## MoN (space group P63/mmc)
LDA results
mean atomic volume: 10 A^3/atom
expt.: MoN (P63mc): volume = 10.01 Å³/atom (diffraction)

## sodium manganese vanadium sulfide (NaMnVS3) (space group P-1, no. 2)
r2SCAN results
mean atomic volume: 19 A^3/atom

## rubidium lithium neptunium selenide (Rb2Li2NpSe4) (space group C2/m, no. 12)
r²SCAN+rVV10 results
mean atomic volume: 27 A^3/atom

## Mg4Au4Al3Ga (space group P-43m)
PBEsol results
mean atomic volume: 20 A^3/atom

## TaMo3 (space group P2/m)
r2SCAN results
mean atomic volume: 16 A^3/atom

## Hf-Nb-Mn compound HfNbMn4 (space group R3m, no. 160)
r2SCAN results
mean atomic volume: 15 A^3/atom

## Am4ZrO10 (space group R-3m)
r2SCAN results
mean atomic volume: 13 A^3/atom

## Co-Pt-Pd compound CoPt2Pd5 (space group I4/mmm, no. 139), AFM, alternating (001) planes
PBEsol results
mean atomic volume: 14 A^3/atom

## Cr0.5V0.5Si2 (space group P6222, no. 180), disordered solid solution
r2SCAN results
mean atomic volume: 12 A^3/atom

## CaLaIn4 (space group Imm2)
r2SCAN results
mean atomic volume: 28 A^3/atom

## Na3NO4 (space group Pbca, no. 61)
r2SCAN results
mean atomic volume: 12 A^3/atom

## Mg-Zr-Mn compound MgZrMn4 (space group F-43m, no. 216)
HSE06 results
mean atomic volume: 13 A^3/atom